Reported measurements

- ZrNiSn (F-43m, Z = 4, diffraction): unit cell volume (lab-measured) 228.4 Å³, or 19.04 Å³ per atom
- NaAlF4 (Cmcm, 24 atoms per cell, 293 K, diffraction): unit cell volume (lab-measured) 284.6 Å³, or 11.86 Å³ per atom
- AlP3H6O12 (P2/c, 44 atoms per cell, 296 K, diffraction): unit cell volume (lab-measured) 453.5 Å³, or 10.31 Å³ per atom
- Na2Cu3Ge4O12 (P-1, 21 atoms per cell, 298 K, diffraction): unit cell volume (lab-measured) 254.4 Å³, or 12.12 Å³ per atom
- Na2P2H19C3NO12 (P-1, 78 atoms per cell, 293 K, diffraction): unit cell volume (lab-measured) 669.2 Å³, or 8.58 Å³ per atom
- CaCu5 (CaCu5 type, P6/mmm, 6 atoms per cell): unit cell volume (lab-measured) 91.77 Å³, or 15.29 Å³ per atom
- CaIrO3 (post-perovskite, Cmcm, Z = 4, Cmcm setting, quoted from earlier work): unit cell volume (lab-measured) 226.6 Å³, or 11.33 Å³ per atom
- Y3Ga5O12 (garnet, Ia-3d, Z = 8): unit cell volume (lab-measured) 1861 Å³, or 11.63 Å³ per atom
- NbC (rock salt, Fm-3m, 8 atoms per cell): unit cell volume (lab-measured) 89.74 Å³, or 11.22 Å³ per atom
- Zn4B6SeO12 (I-43m, 46 atoms per cell, 160 K, diffraction): unit cell volume (lab-measured) 453.2 Å³, or 9.85 Å³ per atom
- LiSmP4O12 (C2/c, Z = 4, 298 K, diffraction): unit cell volume (lab-measured) 904 Å³, or 12.56 Å³ per atom
- MnTe2 (C2 (pyrite type), Pa-3, Z = 4, diffraction): unit cell volume (lab-measured) 335.7 Å³, or 27.98 Å³ per atom
- MoSe2 (P63/mmc, Z = 2, X-ray diffraction): unit cell volume (lab-measured) 121.4 Å³, or 20.23 Å³ per atom
- LiAlSi2O6 (C2/c, 40 atoms per cell, 293 K, diffraction): unit cell volume (lab-measured) 389.1 Å³, or 9.73 Å³ per atom
- CaGa2O4 (Pna21, Z = 8, diffraction): unit cell volume (lab-measured) 710.9 Å³, or 12.69 Å³ per atom
- Ba3Nb6Si4O26 (P-62m, Z = 1, diffraction): unit cell volume (lab-measured) 547.6 Å³, or 14.04 Å³ per atom
- TbTiGe (P4/nmm, 6 atoms per cell, diffraction): unit cell volume (lab-measured) 124.6 Å³, or 20.76 Å³ per atom
- PdTe (NiAs-type hexagonal, P63/mmc, Z = 2, powder X-ray diffraction): unit cell volume (lab-measured) 84.67 Å³, or 21.17 Å³ per atom
- Rb4B9Se9 (P-1, 44 atoms per cell, diffraction): unit cell volume (lab-measured) 1093 Å³, or 24.84 Å³ per atom
- C6H7NCl2 (P-1, 32 atoms per cell, 133 K, diffraction): unit cell volume (lab-measured) 347.2 Å³, or 10.85 Å³ per atom
- BaSn2S3 (P21/m, 36 atoms per cell, diffraction): unit cell volume (lab-measured) 961.2 Å³, or 26.70 Å³ per atom
- V2Cu2O7 (P-1, Z = 2, diffraction): unit cell volume (lab-measured) 269.2 Å³, or 12.24 Å³ per atom
- LiH (Fm-3m, 8 atoms per cell, diffraction): unit cell volume (lab-measured) 67.59 Å³, or 8.45 Å³ per atom
- BaWO4 (tetragonal, I41/a, Z = 4): unit cell volume (lab-measured) 403.6 Å³, or 16.82 Å³ per atom